Calculated properties

Calculations on Ba$_{2}$CuCoN$_{2}$ in P2$_{1}$/c, #14 with DFT (r2SCAN) yield a calculated minimum direct energy gap of 0.18 eV. With hybrid DFT (HSE06), we obtain for RbKFe$_{2}$Cl$_{8}$ in C2/m, #12 a calculated minimum direct energy gap of 3.72 eV. Calculations on RaMoN$_{3}$ in C2/m, #12 with DFT (r2SCAN) yield a calculated minimum direct energy gap of 0.78 eV and a calculated energy gap including spin-orbit interaction of 0.74 eV. Calculations on PbYbF$_{5}$ in C2/c, #15 with hybrid DFT (HSE06) yield a calculated minimum direct energy gap of 5.31 eV. With hybrid DFT (HSE06), we obtain for Na$_{2}$NbReO$_{6}$ in P2$_{1}$/c, #14 a calculated minimum direct energy gap of 0.58 eV. Calculations on CuGa2AsTe2 in I-4m2 with hybrid DFT (HSE06) yield a calculated minimum direct energy gap of 0.94 eV. With hybrid DFT (HSE06), we obtain for chalcopyrite CdGeP2 in I-42d a calculated minimum direct energy gap of 1.75 eV. Measurements on it find a band gap of 1.8 eV (chalcopyrite, 298 K). With hybrid DFT (HSE06), we obtain for Cs$_{2}$NaInI$_{6}$ in Fm$\bar{3}$m, #225 a calculated minimum direct energy gap of 1.59 eV, a calculated energy gap including spin-orbit interaction of 1.36 eV and a calculated minimum vertical band gap in the presence of SOC of 1.36 eV. Calculations on CsLa$_{2}$CuTeS$_{3}$ in Cmcm, #63 with hybrid DFT (HSE06) yield a calculated minimum direct energy gap of 2.34 eV, a calculated energy gap including spin-orbit interaction of 2.22 eV and a calculated minimum vertical band gap in the presence of SOC of 2.32 eV. Calculations on cobalt(II) bromide in Pnnm, #58 with hybrid DFT (HSE06) yield a calculated minimum direct energy gap of 3.43 eV. Experimentally, CoBr2 (P-3m1) has a band gap of 3.0 eV (film, 1 layer, scanning tunnelling spectroscopy). With hybrid DFT (HSE06), we obtain for SnIrTe in P2$_{1}$/c, #14 a calculated minimum direct energy gap of 1.19 eV, a calculated energy gap including spin-orbit interaction of 0.89 eV and a calculated minimum vertical band gap in the presence of SOC of 1.17 eV. With hybrid DFT (HSE06), we obtain for K$_{6}$H$_{2}$ClF$_{3}$ in C2/m, #12 a calculated minimum direct energy gap of 5.05 eV and a calculated energy gap including spin-orbit interaction of 4.84 eV. Calculations on Ag$_{2}$MgI$_{4}$ in I$\bar{4}$2m, #121 with hybrid DFT (HSE06) yield a calculated minimum direct energy gap of 3.44 eV. Calculations on BiGa$_{2}$S$_{4}$ in P4/nnc, #126 with HSE06+D3 yield a calculated minimum direct energy gap of 3.38 eV, a volumetric mass density of 4.93 g/cc and a formation energy ΔE$_{cp}$ relative to the most competing phases of -14 meV/atom. With r2SCAN+rVV10, we obtain for Cs$_{2}$LiScCl$_{6}$ in R$\bar{3}$m, #166 a calculated minimum direct energy gap of 4.27 eV. Calculations on Cs$_{4}$V$_{2}$O$_{3}$S$_{4}$ in Pnma, #62 with hybrid DFT (HSE06) yield a calculated minimum direct energy gap of 2.85 eV and a calculated energy gap including spin-orbit interaction of 2.80 eV. Calculations on Sr$_{2}$CaAs$_{2}$ in I$\bar{4}$2d, #122 with hybrid DFT (HSE06) yield a calculated minimum direct energy gap of 0.65 eV. Calculations on HfSeS in P3m1 with HSE06+D3 yield a calculated minimum direct energy gap of 2.41 eV, a volumetric mass density of 7.13 g/cc and a formation energy ΔE$_{cp}$ relative to the most competing phases of 2 meV/atom. With DFT (r2SCAN), we obtain for potassium nitrate-IV a calculated minimum direct energy gap of 3.98 eV. Calculations on Hg$_{3}$S$_{2}$O$_{7}$ in P1, #1 with hybrid DFT (HSE06) yield a calculated minimum direct energy gap of 3.39 eV and a calculated energy gap including spin-orbit interaction of 3.28 eV. Calculations on Ba5VN5 in C2/m with hybrid DFT (HSE06) yield a calculated minimum direct energy gap of 0.46 eV. Calculations on BiAuO$_{3}$ in Pnma, #62 with hybrid DFT (HSE06) yield a calculated minimum direct energy gap of 2.05 eV. With hybrid DFT (HSE06), we obtain for Sr$_{17}$Ge$_{6}$N$_{14}$ in P$\bar{1}$, #2 a calculated minimum direct energy gap of 0.57 eV and a calculated energy gap including spin-orbit interaction of 0.56 eV. With hybrid DFT (HSE06), we obtain for tin(II) chloride fluoride in Pnma, #62 a calculated minimum direct energy gap of 4.27 eV, a calculated energy gap including spin-orbit interaction of 4.20 eV and a calculated minimum vertical band gap in the presence of SOC of 4.23 eV.